MgZnO2 (space group C2/m) | revTPSS | calculated minimum direct band gap: 2.424 eV; vs experiment: MgZnO2 (alloy, P63mc): band gap = 4.5 eV (film)
V4Nb3 (space group I4/mmm) | HSE06 | formation enthalpy: 0.06 eV per atom